Computed values

DFT (PBE) gives Ir1 Sn3 Sr1 (No. 107) a V/N of 26.4 A^3/atom.

DFT-LDA gives D022 TaNi3 (No. 139) a V/N of 11.6 A^3/atom. Measurements on it find a volume of 12.26 Å³/atom (diffraction).

r²SCAN+U+rVV10 gives Mn2 O4 Pb1 (No. 40) a theoretical minimum direct band gap of 1.60 eV.

r²SCAN+U predicts that KCoF4 (C2/c) has a theoretical density of 3.50 g cm⁻³ and a decomposition energy ΔE_d (compound minus competing phases) of 13 meV atom⁻¹.